Calculated properties

* orthorhombic BiAg5Y6 in Immm: r²SCAN elastic constant (C44) 26.9 GPa, elastic constant (C55) 18.6 GPa, elastic constant (C66) 33.8 GPa
* Ti2Ag in I4/mmm: HSEsol formation energy -0.04 eV per atom; vs observed: formation enthalpy -6.901 kJ/mol (powder, direct synthesis calorimetry)
* YZnGa5 in P4/mmm: r²SCAN mean Bader charge (Y) 1.52 e, mean Bader charge (Zn) -0.07 e, mean Bader charge (Ga) -0.29 e
* triclinic Mo4La3O16F in P-1, substitutional dysprosium impurity at the lanthanum site, Wyckoff position 2i (0.22, 0.72, 0.38), at the chemical potential limit that most favours the defect: r²SCAN with HSE06 band edges formation energy with Fermi level in mid gap 0.35 eV